DFT results

rock-salt ScSb [Fm-3m]
functional: MS1
V/N: 25 A^3/atom
lab value: volume = 25.14 Å³/atom (diffraction)

Sr2LaAl2O7 [I4/mmm]
functional: r2SCAN meta-GGA
V/N: 12 A^3/atom

Fe$_2$AuO (iron gold oxide) [Ima2, No. 46]
functional: r2SCAN+SOC
spin magnetisation: 1.51 T

CuInGeS$_4$ [I$\bar{4}$, No. 82], at 600 K
functional: r2SCAN meta-GGA
percentage ratio of third-order to harmonic forces under classical thermal sampling: 27
four-phonon percentage of the total scattering rate of heat-carrying phonons: 28
percentage contribution of tunneling to thermal conductivity: 4